r²SCAN predicts that NiPd6Pt2 (C2/m) has an abs(m_spin) on Ni (SOC) of 1.24 μ_B, an abs(m_spin) on Pd (SOC) of 0.24 μ_B, an abs(m_spin) on Pt (SOC) of 0.22 μ_B and a total spin moment M_spin with spin–orbit coupling (SOC) of 2.98 μB per formula unit.
r2SCAN + SOC gives Ge7Si9 (Pm) (remark: The undoped crystal's own electrons and holes change the coefficient by 10 μV/K or more up to 10¹⁸ per cm³ at 600 K and up to 10¹⁹ at 900 K, and the second set's often at heavier doping and lower temperature too. Those values hang on the gap, and on giving electrons and holes the same relaxation time. r2SCAN usually makes a gap too narrow. HSE06 gives these bands a gap of 0.95 eV) an intrinsic electrical conductivity divided by the relaxation time at 300 K of 1.1e-05 ×10¹⁸ per Ω m s, an intrinsic electrical conductivity divided by the relaxation time at 600 K of 0.016 ×10¹⁸ per Ω m s and an intrinsic electrical conductivity divided by the relaxation time at 900 K of 0.25 ×10¹⁸ per Ω m s.
r²SCAN predicts that CCTO (Im-3) (temperature: 300 K) has a lattice thermal conductivity without isotope scattering of 6.5 W m⁻¹ K⁻¹, a volumetric specific heat at constant volume of 3.18 MJ/(m³ K), a mode-heat-capacity-weighted average anharmonic linewidth as a percentage of frequency of 3.2 and a 100 × F_cubic/F_harmonic at classical thermal displacements of 15.
r²SCAN predicts that Bi2TiO5 (C2/c) has a high-frequency dielectric constant of 5.01, a phonon contribution to the static permittivity of 30.0, a RI of 2.24, a birefringence Δn of 0.025, a below-gap reflectance of 0.146 and an optical polarizability of 17.7 Å³ per formula unit.
r2SCAN+rVV10 gives leiteite zinc metaarsenite an E_form of -1.44 eV per atom.
r²SCAN gives a neutral O vacancy in tetragonal BaTiO3 (P4mm) (O-rich) an energy of formation of 5.17 eV.
r2SCAN shifted to the HSE06 gap gives Ca3Y3AgS8 (R-3m) a calculated absorption onset relative to the band gap of 1.71 eV, an E_onset (direct absorption, α = 10/μm) of 3.36 eV, an absorption coefficient at 589 nm from direct transitions of 0.49 per μm and an ideal solar cell efficiency for a 0.5 μm thick absorber with direct absorption only of 9.9 %.
HSE predicts that the Li-Li pair (LiGa–LiGa) in beta-gallia (remark: Li_Ga–Li_Ga(-4) may not be converged) has a pairing energy for n-type limit, E_F = E_c (energy cost of separating the pair) of -1.49 eV.
r²SCAN gives PbIn2S4 (Pnma) a lattice vibrational free energy at 50 K of 30 meV atom⁻¹, a lattice vibrational free energy at 100 K of 25 meV atom⁻¹, a lattice vibrational free energy at 200 K of 3 meV atom⁻¹, a lattice vibrational free energy at 298 K of -30 meV atom⁻¹, a lattice vibrational free energy at 600 K of -172 meV atom⁻¹ and a lattice vibrational free energy at 1000 K of -420 meV atom⁻¹.
r²SCAN predicts that MgPd6Au (P4/mmm) has a distance between nearest palladium atoms of 2.75 Å, a shortest Mg–Pd distance of 2.77 Å and a shortest Pd–Au distance of 2.77 Å.
GGA-PBE predicts that TiB (Pnma) has a lattice parameter c of 4.568 Å. Measurements on it find a = 6.12, b = 3.06, c = 4.56 Å (diffraction, on the paper's own axes).
r²SCAN predicts that caesium superoxide (C2/m) has a volume per atom of 23.5 Å^3/atom. When CsO2 (I4/mmm) is measured, the volume is 24.55 Å³/atom (diffraction).